DFT results

compound & symmetry & functional & coefficient of linear thermal expansion α$_L$ at 300 K, averaged over directions (HSE06 hybrid functional) [10⁻⁶/K] & HSE06 average coefficient of linear thermal expansion between 300 and 1000 K [10⁻⁶/K] & average Grüneisen parameter at 300 K (HSE06) & HSE06 thermal pressure coefficient at 300 K [MPa/K] & HSE06 bulk modulus (Reuss average) at 300 K [GPa] & C$_p$(300 K) from HSE06 [J/(mol K)] & measured \\
\hline
B20 CoSi & P213 & first-order quasi-harmonic phonons in HSE06 (with r2SCAN's k-mesh correction) & 8.59 & 9.6 & 1.89 & 6.35 & 241.4 & 42.8 & linear thermal expansion coefficient 11.1 10⁻⁶/K (293 to 1073 K), bulk modulus 207 GPa, heat capacity 44.335 J/(mol K) (298.15 K) \\
rhombohedral BiZn$_6$IO$_{12}$ & R-3 & first-order quasi-harmonic phonons in HSE06 (with r2SCAN's k-mesh correction) & 7.7 & 9.0 & 1.07 & 2.93 & 125.8 & 394 & - \\